Computed values

crystal & symmetry & system & experiment & method & remark & result \\
\hline
BaY6Si3B6O24F2 & P3m1 & - & - & r2SCAN meta-GGA & - & mean atoms-in-molecules (AIM) basin volume for Ba 22.8 Å^3; mean atoms-in-molecules (AIM) basin volume for Y 12.4 Å^3; mean atoms-in-molecules (AIM) basin volume for Si 2.7 Å^3; mean atoms-in-molecules (AIM) basin volume for B 1.2 Å^3; mean atoms-in-molecules (AIM) basin volume for O 13.3 Å^3; mean atoms-in-molecules (AIM) basin volume for F 14.5 Å^3 \\
Rb2AgCoCl6 (rubidium silver cobalt chloride) & Fm-3m & sulfur dopant on a chlorine site, 1 in every 24 substituted & - & DFT (PBEsol) & - & net magnetic moment of the simulation cell (spin only) 3 μB; maximum local spin moment 1.848 μB \\
D019 Ni3Sn & - & - & - & r2SCAN meta-GGA & - & F_vib(50 K) 32 meV/atom; F_vib(100 K) 29 meV/atom; F_vib(200 K) 13 meV/atom; F_vib(298 K) -15 meV/atom; F_vib(600 K) -142 meV/atom; F_vib(1000 K) -370 meV/atom \\
IrSb & P63/mmc & - & - & r2SCAN meta-GGA & - & superconducting Tc (mu* = 0.10) 5.2 K; superconducting Tc (mu* = 0.16) 3.3 K \\
chalcopyrite CuBSe2 & I-42d & (100) plane strained biaxially by -0.5% & - & DFT (PBEsol) & - & onset energy of strong light absorption (abs. coeff. 10/μm) 2.455 eV; optical reflectivity at a wavelength of 589 nm 34.78 %; n at 589 nm 3.875; extinction coefficient k at 589 nm 0.056; n at 193 nm 2.608; extinction coefficient k at 193 nm 2.096 \\
La-Mg-Pd-Ga compound LaMg2Pd2Ga2 & R-3m & - & - & r2SCAN meta-GGA & - & spectral position of the reflectivity minimum 530 nm; reflectance at the local minimum of the reflection spectrum 40 % \\
TaSiC2 & P-4m2 & - & - & MS2 & - & DOS near EF (about ±0.2 eV) 0.493 states/eV per atom; average Fermi velocity 4.191 10⁵ m/s \\
PbCuAsO4 & P-1 & - & - & r2SCAN meta-GGA & - & electron DOS effective mass 0.82 m_0; effective DOS Nc (T = 300 K) 1.9e+19 cm⁻³; ΔE to next CB 1.02 eV; effective mass of holes 12 m_0; hole DOS mass mdh 12 m_0; 300 K effective density of valence-band states NV 1.1e+21 cm⁻³ \\
RbGeI3 & P212121 & - & - & HSE06 hybrid DFT & - & theoretical minimum direct band gap 2.94 eV; theoretical band gap with SOC 2.66 eV; theoretical lowest direct energy gap with spin–orbit effects 2.76 eV \\
Ni2PdSb6 (nickel palladium antimonide) & P-31m & - & - & PBEsol+SOC & - & temperature coefficient of resistivity at 300 K 0.35 % per K; 77 K resistivity 4.1 μΩ-cm; 8 nm wire resistivity at 300 K along the best of three axes 37 μΩ-cm; 300 K current-weighted mean free path of conduction electrons 12 nm; Drude scattering time τ at 300 K 18 fs; Wiedemann–Franz estimate of κe at T = 300 K 34 W m-1 K-1 \\
Zr4AlC2 (zirconium aluminum carbide) & P63/mmc & (0001)-oriented surface & - & r2SCAN meta-GGA & - & specific surface energy 1.66 J/m² \\
Ca-Ag compound CaAg & Cmcm & - & - & MACE-MPA-0 (machine-learned potential) & - & lowest Γ-point phonon frequency excluding acoustic modes (imaginary reported as negative) 69.06 cm-1 \\
La-Rh-Ga compound La2RhGa3 & Fmmm & - & - & r2SCAN meta-GGA & - & interband ε2 at 3 eV 10; interband ε2 at 5 eV 8.5 \\
La5Al2Sn2 & Cmce & - & - & r2SCAN meta-GGA & - & formation enthalpy -0.61 eV/atom \\
Sr-Mg-Zn-Al compound SrMgZnAl2 & Imm2 & - & - & r2SCAN meta-GGA & metallic, and in good metals electrons carry most of the heat & Wiedemann–Franz estimate of κe at T = 300 K 60 W m-1 K-1; Pugh's ductility index (B/G) 1.36; longitudinal wave speed cL 5.47 km/s; speed of sound (transverse waves) 3.33 km/s; average acoustic velocity 3.68 km/s; Debye temperature 387 K; minimal lattice thermal conductivity (k_min) 0.84 W m-1 K-1 \\
Sr-Co-Ga compound SrCoGa & P4/nmm & - & - & r²SCAN+rVV10 & - & interband ε2 at 3 eV 9.2; interband ε2 at 5 eV 5.2 \\
zinc-blende CdS & F-43m & - & CdS (F-43m): highest zone-centre phonon = 246 cm⁻¹ (film, 4.1 nm, 100 K, in situ resonant Raman) & DFT (PBEsol) & without LO-TO splitting & top zone-centre optical mode 235 cm-1 \\
cubic GaN(110) covered by PtSn2(110) & - & - & - & r²SCAN+rVV10 & this method failed a lab check: work of separation & work of separation W_sep 1.43 J/m² \\
La3Pd7P4 (lanthanum palladium phosphide) & C2/m & - & - & r2SCAN meta-GGA & - & interband ε2 at 3 eV 13; interband ε2 at 5 eV 8.2 \\
La2YGaC (lanthanum yttrium gallium carbide) & P4/mmm & - & - & r2SCAN meta-GGA & - & La 5d orbital occupancy per atom 2.0; La 4f orbital occupancy per atom 0.2; centroid of the occupied La 4f PDOS (EF = 0) -1.23 eV; Y 4d orbital occupancy per atom 1.7; Ga 4s orbital occupancy per atom 1.3; centroid of the occupied Ga 4s PDOS (EF = 0) -5.34 eV \\
Zn5S3Se2 & Cm & - & - & r2SCAN meta-GGA & - & average volume per atom 20.8 A^3/atom \\
SmS (samarium sulfide) & Fm-3m & - & - & the Hubbard-I limit (on PBEsol, with multiplets scaled to measurement) & - & valence of the f ion in the Hubbard-I limit 3; energy cost of promoting an electron from the occupied bands into the f states within Hubbard-I 0.5 eV \\
AlAsS4 & I-4 & - & - & r²SCAN+D4 & - & average volume per atom 23.5 A^3/atom \\
POFCl2 & P21/c & under 2 GPa & - & HSE06+D3(BJ) & without LO-TO splitting & top zone-centre optical mode 1352 cm-1 \\
HfZr4N4 (hafnium zirconium nitride) & I4/m & - & - & r2SCAN meta-GGA & - & C11 416 GPa; C12 132 GPa; C13 140 GPa; C33 359 GPa; C44 108 GPa; C66 147 GPa \\
Mg-Pt-Zn compound MgPt4Zn3 & I4/mmm & (100) plane strained biaxially by -1.2% & - & SOGGA & - & DOS near EF (about ±0.2 eV) 0.218 states/eV per atom; E(ε) − E(0) 3.443 meV/atom; half-trace of the in-plane stress tensor (compression negative) -3.241 GPa \\
α-BeCl2 & Ibam & Li on Be's site & - & r²SCAN+rVV10 with HSE06 band edges & further charges may be stable & charge-state transition level (0/-1) referenced to the VBM 2.67 eV; charge-state transition level (0/-1) under the CBM 5.19 eV \\
ZnSiN2 & R3m & under 9 GPa & - & DFT (PBEsol) & - & lowest Γ-point phonon frequency excluding acoustic modes (imaginary reported as negative) 158.6 cm-1; lattice thermal conductivity (κxx + κyy + κzz)/3 at 300 K 69.12 W m-1 K-1; lattice thermal conductivity perpendicular to the c axis at 300 K 77.97 W m-1 K-1; κph ∥ c at 300 K 51.42 W m-1 K-1; average lattice thermal conductivity of the isotopically pure crystal at 300 K 82.41 W m-1 K-1 \\
InBiS2 (indium bismuth sulfide) & C2/m & under 4 GPa & - & DFT (PBEsol) & - & average volume per atom 23.6 A^3/atom \\
AuCuBr6 & P-3 & - & - & DFT (PBEsol) & - & average volume per atom 26.1 A^3/atom \\
InSb3Se6 & R3m & - & - & r²SCAN+rVV10 & - & modulus of rigidity 17 GPa; Young's modulus of elasticity 45 GPa \\
Ti2CoAl3 & Pmm2 & - & - & r2SCAN meta-GGA & - & mass density 4.46 g cm⁻³; energy relative to competing phases 33 meV/atom; cohesive energy per atom 4.62 eV/atom; electronic density of states at the Fermi level N(EF) 0.46 per eV per atom \\